First-principles data

compound & space group & system & method & remark & result & measured \\
\hline
Co8Ga2InTi2Zn3 & I4/mmm & fixed Ti2Rh8Zn3InGa2 cell & DFT-r2SCAN & - & reflectivity at 589 nm 55.56 %; real refractive index (589 nm) 3.413; k (589 nm) 3.353; real refractive index (193 nm) 1.538; k (193 nm) 2.149 & - \\
AlInLa2Mg4O2 & I4/mmm & - & DFT-HSE06 & - & calculated energy band gap 0.00 eV & - \\
F3Fr3H12N4 & I-43d & - & DFT-r2SCAN & - & avg. Bader charge (Fr) 0.91 e; avg. Bader charge (N) -1.27 e; avg. Bader charge (H) 0.41 e; avg. Bader charge (F) -0.87 e & - \\
alpha-SeSn & - & - & PBE0 & - & K0 24 GPa & bulk modulus = 31.1 GPa (alpha-SeSn, GeS type, orthorhombic Pnma, synchrotron powder XRD in DAC) \\
AgF5Tc & C2/c & - & DFT-r2SCAN & - & mean local plus induced spin moment per Tc atom 3 μB & - \\
O7P2Zr & Pnnm & - & HSE03 & - & calculated min. direct gap 5.780 eV & - \\
Ag2Ba & P6/mmm & - & MS2 & - & reflectivity at 589 nm 61.75 %; real refractive index (589 nm) 1.602; k (589 nm) 3.159; real refractive index (193 nm) 0.951; k (193 nm) 1.289 & - \\
K2S2 & P63/mmc & - & DFT-HSE06 & - & calculated energy band gap 2.74 eV & - \\
kesterite Ag2Se4SiZn & - & - & r²SCAN shifted to the HSE06 gap & - & refractive index extrapolated to infinite wavelength 2.58; electronic dielectric constant 6.66; real refractive index (589 nm) 2.88; birefringence in the long-wavelength limit 0.056; refractive-index anisotropy at 589 nm 0.035; photon energy at which the direct absorption coefficient reaches 1 μm⁻¹ 2.12 eV & - \\
AlCsS2 & C2/c & uniaxial strain ∥ [010]: +0.8% & DFT-r2SCAN & - & first-shell Cs bond distance (max.) 3.784 Å; avg. transverse strain εT -0.192 % & - \\
Mn4N3 & R-3m & - & DFT-r2SCAN & - & maximum magnetic moment on an individual atom 3.29 μB; μ_0M_s 0.00 T; absolute spin polarisation at the Fermi level 0.00 %; energy gain of the FM state over the most stable alternative spin configuration -200 meV per magnetic atom & - \\
MnPSe4 & C2/m & - & r²SCAN+rVV10 & - & d(log moment)/d(log volume) 0.34; K 30.0 GPa & - \\
Co5Ni4 & I4/mmm & under +0.75% shear between [001] and [110] & DFT-PBEsol & - & mean NN distance 2.432 Å; minimum first-shell distance around Ni 2.432 Å; first-shell Ni bond distance (max.) 2.469 Å & - \\
AlAsP (P content 31.25%)–InAlP (In content 43.75%) heterointerface on a (110) GaAs substrate & - & - & HSE06 + spin-orbit coupling & - & barrier height for holes going from AlAs0.6875P0.3125 to In0.4375Al0.5625P 0.141 eV; calculated Eg(AlAs0.6875P0.3125) 1.983 eV; calculated Eg(In0.4375Al0.5625P) 2.196 eV & - \\
GaIn6Zn & Amm2 & - & DFT-r2SCAN & - & main component Vzz of the EFG tensor at Zn -1.68 ×10²¹ V/m²; Zn quadrupolar asymmetry parameter ηQ 0.59; size of the Zn NMR quadrupolar coupling CQ 4.95 MHz; highest NQR transition frequency for Zn 1.40 MHz; main component Vzz of the EFG tensor at Ga 2.63 ×10²¹ V/m²; Ga quadrupolar asymmetry parameter ηQ 0.37 & - \\
Pb4SnPoS4 & R3m & - & r²SCAN+rVV10 & - & conduction-band effective mass 0.15 mₑ & - \\
AgAuCl4 & C2/c & gold on the silver site & r²SCAN+rVV10 with HSE06 band edges & - & (0/1+) CTL above the VBM 0.49 eV; (0/1+) CTL below the CBM 1.28 eV & - \\
O3SbTl & P-31c & - & r²SCAN+rVV10 & - & energy above the ground-state hull 0.0 meV per atom; cohesive energy Ec 4.17 eV atom⁻¹; ρ_calc 7.21 g/cm^3; spin-orbit-corrected formation energy per atom -1.389 eV atom⁻¹ & - \\
Imma Zn2SnO4(001) [spinel (100)] grown on Pnma BaH2(001) & - & - & r²SCAN+rVV10 with HSE06 band edges & - & barrier height for holes going from Zn2SnO4 to BaH2 -0.864 eV; barrier height for electrons going from BaH2 to Zn2SnO4 -1.93 eV & - \\
C6H2CdN2O4 & P21/c & - & r²SCAN + spin-orbit coupling & - & valence-band spin splitting Δv 0.00 meV; valence-band linear Rashba/Dresselhaus spin-splitting coefficient 0.00 eV Å; magnitude of the conduction-band spin splitting 0.00 meV; coefficient α of the linear-in-k spin splitting in the conduction band 0.00 eV Å & - \\
B2MnTa2 & P4/mbm & - & DFT-r2SCAN & - & shear modulus 205 GPa; modulus of elasticity in tension 485 GPa & - \\
(101) As2GeZn surface & P-42c & - & r²SCAN+rVV10 & - & surface energy γ 0.91 J m⁻² & - \\
Cu8Ir & I4/mmm & - & DFT-PBEsol & - & DOS within ~0.2 eV of EF 0.470 states/eV per atom; shear modulus (VRH average) 60.94 GPa; Hill-averaged Young's modulus 164.9 GPa; elastic constant C11 301.9 GPa; elastic constant C12 98.07 GPa; elastic constant C13 164.8 GPa & - \\
AtBiBr4 & C2/c & - & r²SCAN+rVV10 & - & shortest At–Br distance 2.79 Å; shortest Bi–Br distance 2.82 Å & - \\
Al2Ga6P5Sb3 & R3m & +1.6% (11-20) biaxial strain & DFT-r2SCAN & - & atomic volume 24.0 A^3/atom & - \\
Co0.63Zr0.14Y0.12Fe0.11 amorphous alloy & - & - & DFT-r2SCAN & a learned potential made the glass & harmonic cV at 100 K 0.236 kJ/(kg K); harmonic cV at 150 K 0.298 kJ/(kg K); harmonic cV at 200 K 0.328 kJ/(kg K); harmonic cV at 250 K 0.343 kJ/(kg K); harmonic cV at 300 K 0.352 kJ/(kg K); harmonic cV at 400 K 0.361 kJ/(kg K) & - \\
AuBaO2 & C2/m & - & DFT-r2SCAN & - & energy offset between the first and second valence bands 0.26 eV & - \\
AuIr3Y4 & P4/mmm & - & DFT-r2SCAN & - & interband imaginary permittivity ε″ at 0.5 eV 70; interband imaginary permittivity ε″ at 0.75 eV 45; interband imaginary permittivity ε″ at 1 eV 29; interband imaginary permittivity ε″ at 1.25 eV 20; interband imaginary permittivity ε″ at 1.5 eV 14; interband imaginary permittivity ε″ at 2 eV 8.9 & - \\
GaAlSb2 & I-42d & - & r²SCAN + spin-orbit coupling & The undoped crystal's own electrons and holes change the coefficient by 10 μV/K or more up to 10¹⁸ per cm³ at 900 K, and the second set's often at heavier doping and lower temperature too. Those values hang on the gap, and on giving electrons and holes the same relaxation time. r2SCAN usually makes a gap too narrow. HSE06 gives these bands a gap of 1.23 eV & thermopower of the undoped material at 600 K assuming DOS-proportional scattering 74 μV/K; thermopower of the undoped material at 900 K assuming DOS-proportional scattering 116 μV/K & - \\
(110) Ge4La3N11Ti2 surface & P42bc & - & DFT-r2SCAN & - & surface energy γ 1.72 J m⁻² & - \\
BFe4Pd5 & Cm & - & DFT-r2SCAN & - & maximum magnetic moment on an individual atom 3.34 μB; μ_0M_s 1.13 T; absolute spin polarisation at the Fermi level 48 %; energy gain of the FM state over the most stable alternative spin configuration 18 meV per magnetic atom & - \\
fergusonite LaNbO4 & C2/c & +1.6% uniaxial strain along [001], other dimensions held & WC & - & calculated energy band gap 3.83 eV & unstrained LaNbO4 (monoclinic fergusonite, C2/c): band gap = 4.35 eV (powder, UV-vis diffuse reflectance) \\